{"formula": "Au₃Tm", "sg": "C2/m", "xc": "PBE", "atomic volume [Å^3/atom]": 19.7, "expt.": "Au3Tm (Pmmn): volume = 18.83 Å³/atom (diffraction)"}